Experiment gives NiS2 (cubic pyrite, Pa-3) a band gap of 0.3 eV (300 K, optical studies). When rhombohedral nickel disulphide (R-3m) is calculated with HSE06+D3(BJ) (remark: doubtful: it relaxed to a cell whose proportions differ from the given one's by over 8%), the calculated band gap is 0.5 eV.
When Li2InGaTe4 (I-42m) is calculated with r2SCAN meta-GGA, the lowest optical phonon at the zone centre (negative if imaginary) is 50.34 cm⁻¹.
When monoclinic Rb3PrSm2Te6 (C2/m) is calculated with r²SCAN+rVV10 (remark: 4f levels left out), the energy above hull is 1 meV/atom and the density is 5.27 g/cm³.
When monoclinic Mg5CdSe6 (Cm) is calculated with HSE06 hybrid DFT, the volume is 27 Å³ per atom.
We ran revPBE0 on monoclinic ordered AgGaS1.5Te0.5 (C2) (+1.5% biaxial strain in the (010) plane) and found that its calculated smallest direct gap is 2.587 eV, its energy relative to the unstrained cell is 2.131 meV/atom and its mean in-plane stress, positive in tension is 0.925 GPa.
When monoclinic pentalead tetraoxide sulphate (P21/c) is calculated with r2SCAN meta-GGA, the mean electron mass is 0.75 electron masses.
We ran r2SCAN meta-GGA on monoclinic PdPtGa2 (P21) and found that its bulk modulus is 167 GPa.
We ran r²SCAN + SOC on SrPt4P6 (C2/c) (remark: The undoped crystal's own electrons and holes change the coefficient by 10 μV/K or more up to 10¹⁸ per cm³ at 600 K and up to 10¹⁹ at 900 K, and the second set's often at heavier doping and lower temperature too. Those values, of which some even have their sign reversed, hang on the gap, and on giving electrons and holes the same relaxation time. r2SCAN usually makes a gap too narrow. HSE06 gives these bands a gap of 0.84 eV) and found that its undoped conductivity over relaxation time (third, 300 K) is 4e-05 ×10¹⁸ per Ω m s, its undoped conductivity over relaxation time (third, 600 K) is 0.029 ×10¹⁸ per Ω m s and its undoped conductivity over relaxation time (third, 900 K) is 0.34 ×10¹⁸ per Ω m s.